DFT results

Compound; Symmetry; Case; experiment; Method; Remark; Result
orthorhombic V₂Co₃O₈; Cmc2₁; -; V2Co3O8 (Cmce): linear thermal expansion coefficient = 7.5 10⁻⁶/K (295 K); r2SCAN+U; -; "orientation-averaged linear expansion coefficient α(300 K) 7.7 ×10⁻⁶ K⁻¹; mean CLTE, 300 K to 1000 K 9.0 ×10⁻⁶ K⁻¹; direction-averaged linear thermal expansivity at 300 K from a full quasi-harmonic calculation 7.9 ×10⁻⁶ K⁻¹; Grüneisen parameter γ at 300 K 1.06; thermal pressure coefficient at 300 K 3.0 MPa/K; ZPE-induced relative change in equilibrium volume 0.71 % of volume"
trigonal RuTiBiO₆; P312; -; -; DFT-r2SCAN; -; "Vzz(O) 5.97 ×10²¹ V/m²; EFG asymmetry (O) 0.57; magnitude of CQ(O) 3.69 MHz; highest pure quadrupole resonance frequency of oxygen 1.05 MHz"
rhombohedral Al₂CO; R3̄m; under biaxial strain of +1.5% in the (101̄0) plane; -; DFT-r2SCAN; -; "lowest q = 0 optical phonon frequency ν_opt (minus sign if imaginary) 149.9 cm^-1; direction-averaged lattice contribution to the thermal conductivity at 300 K 11.20 W m⁻¹ K⁻¹; lattice contribution to the thermal conductivity normal to the c axis at 300 K 11.96 W m⁻¹ K⁻¹; lattice thermal conductivity parallel to c (300 K) 9.668 W m⁻¹ K⁻¹; average κL at 300 K (isotopically pure) 11.21 W m⁻¹ K⁻¹"
IrO₂(101) [P4₂/mnm] on Be(101̄1) [P6₃/mmc], coincidence cell 3; -; -; -; r2SCAN+rVV10; -; "ideal work of separation 4.75 J/m2; d_min (film–substrate) 1.56 Å; contact potential difference Φ(film) − Φ(substrate) 0.210 eV"
monoclinic MgPb₂Br₆; C2/m; -; -; DFT-HSE06; -; calculated energy band gap 3.79 eV
rhombohedral PtBa₂Se; R3̄m; -; -; r2SCAN+rVV10; -; VB1–VB2 splitting 0.08 eV
chalcopyrite InLiSe₂; -; -; -; r2SCAN+rVV10; -; "Li-projected ⟨ωph⟩ 331 cm^-1; In-projected ⟨ωph⟩ 126 cm^-1; Se-projected ⟨ωph⟩ 137 cm^-1"
monoclinic Ce₄SrS₈; C2/m; -; -; r2SCAN+rVV10; -; magnetization M 0.00 μB per atom
rhombohedral PbGe₂I₆; R3̄m; -; -; r2SCAN+rVV10; -; "minimum germanium–iodine bond distance d_min 3.02 Å; minimum lead–iodine bond distance d_min 3.21 Å"
hexagonal AgBaSb; P6₃/mmc; -; -; r2SCAN+rVV10; -; "modulus of rigidity (G) 30.2 GPa; Young's modulus 74.3 GPa; Poisson ratio (ν) 0.23; crystallographic density Dx 6.52 g/cm³; bulk modulus of elasticity 43.6 GPa; Ranganathan–Ostoja-Starzewski anisotropy index 0.33"
Y3ZrPd12; P4/mmm; -; -; DFT-r2SCAN; -; "ε″ (interband, 0.5 eV) 15; ε″ (interband, 0.75 eV) 4.0; ε″ (interband, 1 eV) 4.6; ε″ (interband, 1.25 eV) 7.5; ε″ (interband, 1.5 eV) 5.8; ε″ (interband, 2 eV) 25"
Zn4Be12Se15; I-43m; -; -; r2SCAN+rVV10; -; "crystallographic density Dx 4.69 g/cm³; energy above the convex hull of competing phases 45 meV/atom; crystal binding energy relative to isolated atoms 3.87 eV per atom"
cubic Bi₂Au; Pa3̄; -; -; r2SCAN+rVV10; -; "Au 5d projected DOS at the Fermi level (states/eV per Au atom) 0.13; Bi 6s projected DOS at the Fermi level (states/eV per Bi atom) 0.038; Bi 6p projected DOS at the Fermi level (states/eV per Bi atom) 0.54"
cubic pyrochlore Y₂Ge₂O₇; -; V(O) defect, Wyckoff position 48f (0.42, 0.12, 0.12), at the chemical potential limit most favorable to the defect; -; r2SCAN with HSE06 band edges; further charges may be stable; defect formation energy E^f for a mid-gap Fermi level 0.72 eV
monoclinic CoSbS; P2₁/c; -; -; PBEsol+DMFT; -; "highest long-lived on-site d-electron moment in the paramagnetic (PM) phase 0.045 μB; largest instantaneous d-shell magnetic moment 1.337 μB; quasiparticle mass enhancement 1.217"
monoclinic C₆H₄ClNO; P2₁; P = 1.5 GPa; -; mTASK; doubtful; harmonic average of the effective mass of holes over crystal directions 5.975 m₀
Pt(100) [Fm3̄m] on Sc₂O₃(100) [Ia3̄], coincidence cell 3; -; -; -; r2SCAN+rVV10; -; "d_min (film–substrate) 2.02 Å; interface dipole Δ 0.920 eV"
Co3N; P6322; -; -; DFT-r2SCAN; -; magnetization M 0.00 μB per atom
glassy Zr₀.₁₈₁₈Al₀.₁₈₁₈O₀.₆₃₆₄; -; Hf(Zr) defect, site-averaged, EF at the VBM, relative to hcp Hf and ω-Zr; -; DFT-r2SCAN; "the same calculation in HSE06 failed its lab check; a learned potential made the glass"; "formation energy of the +1 charge state -0.31 eV; formation energy of the 0 charge state -0.14 eV; formation energy of the -1 charge state 3.75 eV"
orthorhombic AuEuGe; Imm2; -; -; DFT-r2SCAN; -; density of states at the Fermi level 0.45 per eV per atom
monoclinic SrBa₅Te₆; C2/m; -; -; r2SCAN+rVV10; -; "Vzz(Sr) -0.071 ×10²¹ V/m²; EFG asymmetry (Sr) 0.26; magnitude of CQ(Sr) 0.520 MHz; highest pure quadrupole resonance frequency of strontium 0.086 MHz"
rhombohedral ZnYAsO; R3̄m; -; ZnYAsO (P4/nmm): band gap = 1.9 eV (optical); DFT-HSE06; -; calculated energy band gap 1.48 eV
orthorhombic AlY₄Si₃; Pmm2; -; -; DFT-r2SCAN; -; density of states at the Fermi level 0.57 per eV per atom
PbMnO(BO3); Pnma; at 600 K; -; r2SCAN+U; -; "3rd-order/2nd-order force ratio in percent for thermal displacements with classical statistics 19; percentage of the inverse lifetime of heat-carrying phonons due to four-phonon collisions 15; coherences' conductivity κC as a percentage of total lattice thermal conductivity 32"